Computed values

formula, symmetry, case, method, remark, result, measured
rubidium molybdenyl iodate (RbMoO3(IO3)), Pna21, -, r²SCAN, -, enthalpy of formation -1.50 eV per atom, -
CuLiMn2O10, P1, -, GGA-PBE, -, maximum local moment m_max 0.56 Bohr magnetons; magnetization 0.08 T; magnetic energy difference ΔE = E_other − EFM (lowest-energy other order) 0.0 meV per magnetic atom, -
NiPo, P63/mmc, -, r²SCAN, -, calculated bandgap 0.00 eV, -
CHgOSn, R3m, "+5.4% shear, axes [1-100] and [0001]", GGA-PBE, -, lowest zone-center optical phonon frequency (negative if imaginary) 17.63 cm⁻¹, -
rubidium hexafluoronickelate(IV) (Rb2NiF6), Fm-3m, -, r²SCAN+rVV10, -, calculated Kane energy at the minimum direct band gap 0.00 eV; calculated absorption onset relative to the band gap 0.23 eV, -
rock salt cesium fluoride, -, -, revTPSS, -, "Poisson's ratio (Voigt–Reuss–Hill average) 0.273; speed of sound (longitudinal, polycrystalline) 2.634 km s⁻¹; polycrystalline shear wave velocity 1.471 km s⁻¹; elastic Debye temperature θD 160.6 K", "Poisson's ratio 0.323 (NaCl structure, polycrystal, 298 K, Voigt-Reuss-Hill average of single-crystal constants, from single-crystal elastic constants), Debye temperature 245 K (from measurements near half the Debye temperature)"
zinc blende cadmium oxide, -, "(110) facet, t_film = 10.8 Å", HSE, -, calculated bandgap 1.50 eV, "bulk CdO (Fm-3m): optical gap 2.1 eV (mostly optical data, may exceed electronic gap)"
Cs2Ga2Te3Se, Imm2, -, r²SCAN, -, enthalpy of formation -0.93 eV per atom, -
cubic double perovskite Ba2BiLuO6, -, -, r²SCAN, -, CBM effective mass 0.35 m_0, -
ordered PtGe0.25Si0.75, Pm, "neutral Pt vacancy (site 1 of 4), 32-atom cell, chemical potentials of the pure elements", GGA-PBEsol, -, defect formation energy 1.80 eV, -
AlC2Nb, P3m1, -, PET-OMat-S (machine-learned potential), without LO-TO splitting, top zone-centre optical mode 670 cm⁻¹, -
beta-tin, -, -, r²SCAN, -, volume 27.6 Å³ per atom, volume 27.05 Å³/atom (diffraction)
NaGaO2, I-42d, -, r²SCAN, -, total magnetic moment per atom 0.00 Bohr magnetons per atom, -
BCZr2, P-3m1, -, PET-OMat-S (machine-learned potential), without LO-TO splitting, top zone-centre optical mode 525 cm⁻¹, -
N3Ta2W, P-6m2, -, PET-MAD-S 1.6 (machine-learned potential), -, lowest zone-center optical phonon frequency (negative if imaginary) 105.2 cm⁻¹, -
ordered MgS0.6Se0.4, R3m, -, PET-MAD-S 1.6 (machine-learned potential), -, elastic stiffness constant C44 16.11 GPa, -
Mn2Mo3O8, R3m, -, r²SCAN+U, -, maximum local moment m_max 4.19 Bohr magnetons; magnetization 0.00 T; magnetic energy difference ΔE = E_other − EFM (lowest-energy other order) -22.1 meV per magnetic atom, "Mn2Mo3O8 (P63mc): ordered moment 4.3 μB (for Mn, 4.2 K, neutron powder diffraction)"
lead telluride (PbTe), P-6m2, -, r²SCAN+rVV10, -, volume 34.5 Å³ per atom, PbTe (Fm-3m): volume 33.90 Å³/atom (diffraction)
Pt3RhThU, P-4m2, -, r²SCAN, -, maximum local moment m_max 1.70 Bohr magnetons; magnetization 0.00 T; Fermi-level spin polarization magnitude 0.0 %, -
SbTa, P6/mmm, -, PET-OMAD, -, thermal pressure coefficient at 300 K from a machine-learning potential 3.17 MPa/K, -
C2NbW, P-6m2, -, WC, -, volume 10.9 Å³ per atom, -
B2S3, P21/c, -, "r²SCAN+rVV10 with independent particles and HSE06's gap, where absorption reaches 1 per μm", "by direct transitions alone, 0.68 eV above the indirect gap", absorption onset (α = 1 μm⁻¹) 3.55 eV, -
Li2MgZnAs2, P-4m2, -, GGA-PBEsol, -, mass density 3.853 g/cm^3; average nearest-neighbour interatomic distance 2.597 angstrom; average distance from Zn to its 4 nearest neighbors 2.573 angstrom; average distance from Mg to its 4 nearest neighbors 2.644 angstrom, -
BrC2ClN2, Pmmn, -, r²SCAN+D4, -, mass density 2.21 g/cm^3; signed distance to the hull of all other phases (positive above) 492 meV per atom, -
Li2MnSn, F-43m, -, r²SCAN, -, volume 17.6 Å³ per atom, -
S2SbTeTl3, Cm, -, HSE06+D3, -, enthalpy of formation -0.28 eV per atom, -
Ca2EuPbO, P4/mmm, -, r²SCAN+rVV10, -, total magnetic moment per atom 0.00 Bohr magnetons per atom, -
ruthenium dioxide (RuO2), P42/mnm, -, SevenNet-l3i5 (machine-learned potential), -, enthalpy of formation -0.99 eV per atom, formation enthalpy -305 kJ/mol
InLuNa2O4, R-3m, -, the Bethe-Salpeter equation (on r²SCAN's bands), -, BSE-calculated electron–hole binding energy of the lowest-lying spin-singlet exciton 0.317 eV; energy offset ΔE of the lowest optically bright exciton from the lowest singlet state 296 meV; singlet–triplet energy gap ΔEST 1.5 meV, -
half-Heusler LiCdAs, F-43m, -, r²SCAN+rVV10, -, volume 20.3 Å³ per atom, -
rock-salt TiN, Fm-3m, +0.8% uniaxial strain along [111], optB88-vdW, -, volume 9.6 Å³ per atom, unstrained TiN (Fm-3m): volume 9.49 Å³/atom (diffraction)
Co2O5Sr2, Pmmm, -, r²SCAN+U, -, magnetic energy difference ΔE = E_other − EFM (lowest-energy other order) -296.6 meV per magnetic atom, -